Computed values

According to r2SCAN+U, TiV2O6 [Amm2] (remark: the magnetic order is undecided) has a net magnetic moment of 0.00 μB per atom.

According to r2SCAN+rVV10, Ta2N3 [P-4m2] has a net magnetic moment of 0.00 μB per atom.

At the r2SCAN level, CaZn2 [P63/mmc] shows a net magnetic moment of 0.00 μB per atom.

According to r2SCAN+U, Na2Mn3O7 [P-1] (remark: the magnetic order is undecided) has a net magnetic moment of 0.75 μB per atom.

At the r2SCAN level, MnAgAuZn [F-43m] shows a net magnetic moment of 1.07 μB per atom.

According to r2SCAN, L10 PdPt [P4/mmm] has a net magnetic moment of 0.27 μB per atom.

According to r2SCAN, AlHf6N3 [P21/m] has a net magnetic moment of 0.00 μB per atom.

According to r2SCAN+rVV10, RbKFe2Se4 [C2] has a net magnetic moment of 0.00 μB per atom.

At the HSE06 level, KSc2GaO5 [P63/mmc] shows a net magnetic moment of 0.00 μB per atom.

Measurements on MnPd5P (P4/mmm) find a saturation moment per atom of 0.5714 μB (anti-CeCoIn5-type tetragonal, powder, 2 K, isothermal magnetization). According to r2SCAN, MnPd5P [P4/mmm] has a net magnetic moment of 0.66 μB per atom.

At the r2SCAN level, Ca2LuRuO6 [C2/m] shows a net magnetic moment of 0.00 μB per atom.

According to rev-vdW-DF2+SOC, VPt2S6 [P-3m1] (under 4 GPa pressure) has a net magnetic moment of 0.13 μB per atom.

According to r2SCAN, Ti6Rh4Au3 [I4/mmm] (remark: the magnetic order is undecided) has a net magnetic moment of 0.26 μB per atom.

According to r2SCAN, Ta2Fe3Si [P63/mmc] has a net magnetic moment of 0.00 μB per atom.

According to HSE12s, the (001) surface of NaCuF3 [Pnma] (8.1 Å film) has a net magnetic moment of 0.20 μB per atom.

According to r2SCAN+U, U2O(PO4)2 [Cmce] has a net magnetic moment of 0.00 μB per atom.

According to r2SCAN, K2Pd3US6 [Fmmm] has a net magnetic moment of 0.17 μB per atom.

According to r2SCAN+U, TlCoOsO6 [P312] has a net magnetic moment of 0.12 μB per atom.

At the r2SCAN level, NiPt5 [P-62m] shows a net magnetic moment of 0.48 μB per atom.

According to r2SCAN, Ca4LaTe5 [I4/m] has a net magnetic moment of 0.00 μB per atom.

According to r2SCAN, Li4Np3TiS8 [R-3m] has a net magnetic moment of 0.81 μB per atom.

According to PBEsol, MnFeN2 [P-4m2] has a net magnetic moment of 0.21 μB per atom.

At the r2SCAN0 level, Mo2N [I41/amd] shows a net magnetic moment of 0.00 μB per atom.

When VBO3 (R-3c) is measured, the saturation moment per atom is 0.362 μB (single crystal, static magnetisation). At the RPBE level, calcite-type VBO3 [R-3c] shows a net magnetic moment of 0.40 μB per atom.

At the r2SCAN level, K2Si4O9 [P-1] shows a net magnetic moment of 0.00 μB per atom.

When Ni3Fe (Cu3Au type, Pm-3m) is measured, the saturation moment per atom is 1.2 μB (ordered, approximate). According to OFR2, Ni3Fe [I4/mmm] has a net magnetic moment of 1.17 μB per atom.

At the r2SCAN level, Cu3O2 [Cmmm] shows a net magnetic moment of 0.00 μB per atom.

At the r2SCAN+U level, Fe7CrW12O48 [R3] (remark: the magnetic order is undecided) shows a net magnetic moment of 0.03 μB per atom.

According to MS-B86bl, MnCo2Ga3 [P4/mmm] has a net magnetic moment of 0.44 μB per atom.

According to r2SCAN+U, Sr3VO5 [P4/ncc] (remark: the magnetic order is undecided) has a net magnetic moment of 0.11 μB per atom.

At the r2SCAN level, Si(CN2)2 [I4122] shows a net magnetic moment of 0.00 μB per atom.

According to r2SCAN, Mo3GaC2 [Pmc21] has a net magnetic moment of 0.00 μB per atom.